DFT results

LiMn4Al8 (I4/mmm) by r2SCAN -> maximum magnetic moment on an individual atom 2.77 μB, μ0M 0.62 T, Fermi-level spin polarization magnitude 50 %, min(E_non-FM) − EFM 32 meV per magnetic atom
SrLaCd (P4/mbm) by r2SCAN -> maximum magnetic moment on an individual atom 0.23 μB, μ0M 0.00 T, Fermi-level spin polarization magnitude 0.0 %, min(E_non-FM) − EFM 0.0 meV per magnetic atom
Rb5Ba2MnSi2 (Amm2) by r2SCAN -> maximum magnetic moment on an individual atom 3.93 μB, μ0M 0.00 T, Fermi-level spin polarization magnitude 2 %, min(E_non-FM) − EFM -151 meV per magnetic atom
Mn2F5 (Cmmm) by r2SCAN+U (remark: the magnetic order is undecided) -> maximum magnetic moment on an individual atom 3.77 μB, μ0M 0.00 T, Fermi-level spin polarization magnitude 0.0 %, min(E_non-FM) − EFM -3 meV per magnetic atom
KFeF3 (potassium iron(II) fluoride) (I4/mcm) by r2SCAN -> maximum magnetic moment on an individual atom 3.36 μB, μ0M 0.00 T, min(E_non-FM) − EFM -55 meV per magnetic atom [experiment: KFeF3 (Pm-3m): ordered moment 4.42 μB (for Fe)]
ZrCl2 (zirconium dichloride) (R-3) by r2SCAN+D4 (remark: the magnetic order is undecided) -> maximum magnetic moment on an individual atom 0.20 μB, μ0M 0.05 T, min(E_non-FM) − EFM -7 meV per magnetic atom
tetragonal copper ferrite (I4_1/amd) by r2SCAN+U -> maximum magnetic moment on an individual atom 3.97 μB, Fermi-level spin polarization magnitude 100 %
La3VSb5 (P6_3/mcm) by r2SCAN+rVV10 -> maximum magnetic moment on an individual atom 2.10 μB, μ0M 0.08 T, Fermi-level spin polarization magnitude 51 %, min(E_non-FM) − EFM 4 meV per magnetic atom
Li3Mn2O5 (C2/m) by r2SCAN+U -> maximum magnetic moment on an individual atom 3.29 μB, μ0M 0.00 T, min(E_non-FM) − EFM -24 meV per magnetic atom
TiHCl2 (C2/m) by r2SCAN+U -> maximum magnetic moment on an individual atom 0.66 μB, μ0M 0.00 T, min(E_non-FM) − EFM -6 meV per magnetic atom
B2 SmHg by PBE (remark: 4f moments left out) -> maximum magnetic moment on an individual atom 0.17 μB, μ0M 0.08 T, Fermi-level spin polarization magnitude 50 %, min(E_non-FM) − EFM 10 meV per magnetic atom
Ni(NH3)2I2 (diamminenickel(II) iodide) (Imm2) by HSE06+D3 -> maximum magnetic moment on an individual atom 1.57 μB, μ0M 0.00 T, min(E_non-FM) − EFM -71 meV per magnetic atom
NiFeSe2 (Pmma) by r2SCAN+rVV10 -> maximum magnetic moment on an individual atom 3.25 μB, μ0M 0.00 T, min(E_non-FM) − EFM -25.9 meV per magnetic atom
CeFe4As12 (Im-3) by r2SCAN -> maximum magnetic moment on an individual atom 0.69 μB, μ0M 0.00 T, Fermi-level spin polarization magnitude 100 %
Na2RuO4 (P-62m) by r2SCAN -> maximum magnetic moment on an individual atom 0.81 μB, μ0M 0.00 T, min(E_non-FM) − EFM -105 meV per magnetic atom
MnCrSbO6 (P312) by PBE -> maximum magnetic moment on an individual atom 2.31 μB, μ0M 0.00 T, min(E_non-FM) − EFM -68 meV per magnetic atom
CaMnF5 (C2/c) by PBE -> maximum magnetic moment on an individual atom 3.10 μB, μ0M 0.00 T, min(E_non-FM) − EFM -9 meV per magnetic atom
MgVO3 (Cmcm) by r2SCAN -> maximum magnetic moment on an individual atom 0.68 μB, μ0M 0.00 T, min(E_non-FM) − EFM -31 meV per magnetic atom
Ti2NbBi (Ama2) by r2SCAN -> maximum magnetic moment on an individual atom 0.74 μB, μ0M 0.26 T, Fermi-level spin polarization magnitude 28 %, min(E_non-FM) − EFM 18 meV per magnetic atom
NiTeO4 (P2_1/c) by r2SCAN+U -> maximum magnetic moment on an individual atom 1.71 μB, μ0M 0.00 T, min(E_non-FM) − EFM -16 meV per magnetic atom
TiMoSn (Cmcm) by r2SCAN -> maximum magnetic moment on an individual atom 0.38 μB, μ0M 0.02 T, Fermi-level spin polarization magnitude 23 %
Cu4Au2O7 (C2) by r2SCAN -> maximum magnetic moment on an individual atom 0.58 μB
YCu2O4 (I41/a) by PBE -> maximum magnetic moment on an individual atom 0.40 μB, μ0M 0.00 T, Fermi-level spin polarization magnitude 0.0 %, min(E_non-FM) − EFM -1 meV per magnetic atom
Tl2FeIF4 (Amm2) by r2SCAN -> maximum magnetic moment on an individual atom 3.90 μB, μ0M 0.00 T, min(E_non-FM) − EFM -120 meV per magnetic atom